CrW3O12 (space group #1), holes
functional: r2SCAN + SOC
highest power factor over relaxation time (300 K): 20 ×10¹⁰ W/(m K² s)
highest power factor over relaxation time (600 K): 42 ×10¹⁰ W/(m K² s)
highest power factor over relaxation time (900 K): 49 ×10¹⁰ W/(m K² s)

SnSe (space group I4/m)
functional: r2SCAN+rVV10 shifted to the HSE06 gap
refractive index at long wavelengths: 3.11
electronic permittivity: 9.66
refractive index at 589 nm: 3.79
birefringence at long wavelengths: 0.318
birefringence at 589 nm: 0.657
onset of direct absorption at 1 per μm: 1.71 eV
experiment: SnSe (Pnma): refractive index = 3.8 (at 589 nm), electronic permittivity = 16 (single crystal, along c, 295 K, far-infrared reflectance)

Ba2MgGa (space group R3m)
functional: r2SCAN+rVV10
plasma frequency: 0.56 eV
rms Fermi velocity: 1.06 ×10⁵ m/s
resistivity times mean free path: 187 ×10⁻¹⁶ Ω m²
lowest plasma frequency: 0.38 eV
highest plasma frequency: 0.63 eV
resistivity times mean free path along best axis: 147 ×10⁻¹⁶ Ω m²

Mg2HgZnS4 (space group #121), manganese incorporated on the magnesium sublattice (Mn_Mg)
functional: r2SCAN with HSE06 band edges
transition level below conduction band (+2/+1): 2.71 eV
transition level below conduction band (+1/0): 2.26 eV

ZrSe2I2 (space group #12)
functional: HSE06+D3
lowest optical phonon at the zone centre (negative if imaginary): 42.91 cm⁻¹

Pt5AlGe (space group #123)
functional: r²SCAN
states at Fermi level with spin-orbit coupling: 0.45 per eV per atom

Os2Al3 (space group #139), (001) slab
functional: r²SCAN
surface energy: 1.53 J/m²

YGaO2Te (space group #99)
functional: SevenNet-0 (machine-learned potential)
lowest optical phonon at the zone centre (negative if imaginary): 68.60 cm⁻¹

CoPdGa2 (space group P4/mmm)
functional: r²SCAN
mean Bader charge (Co): -0.29 e
mean Bader charge (Pd): -0.56 e
mean Bader charge (Ga): 0.42 e

C2H6Mg (space group #14)
functional: r2SCAN+D3(BJ)
hole mass (harmonic mean over directions): 2.158 m_e

BaSr3O8 (space group #44)
functional: HSE06
remark: doubtful: the cell and its end members may not have kept one structure
energy of mixing from SrO2 and BaO2 in the Cmcm structure: 14.57 meV/atom

ZnBeSi2N4 (space group #82), lithium incorporated on the zinc sublattice (Li_Zn)
functional: r2SCAN with HSE06 band edges
remark: further charges may be stable
transition level above valence band (0/-1): 1.03 eV
transition level below conduction band (0/-1): 3.76 eV

Ba2GdMoO6 (space group #12)
functional: r2SCAN+U
elastic constant (C44): 51.2 GPa
elastic constant (C55): 55.5 GPa
elastic constant (C66): 42.8 GPa
elastic constant (C15): -7.0 GPa
elastic constant (C25): 1.8 GPa
elastic constant (C35): 6.4 GPa

Lu5Ni2Pb (space group I4/mcm)
functional: r²SCAN
formation energy: -0.42 eV per atom

Sr3SnS4 (space group #139)
functional: r2SCAN+rVV10 shifted to the HSE06 gap
refractive index at long wavelengths: 2.71
electronic permittivity: 7.35
refractive index at 589 nm: 2.97
birefringence at long wavelengths: 0.425
birefringence at 589 nm: 0.572
onset of direct absorption at 1 per μm: 1.46 eV

YRuO3 (space group Pnma)
functional: r²SCAN
net moment per magnetic atom with spins free to turn: 0.00 μB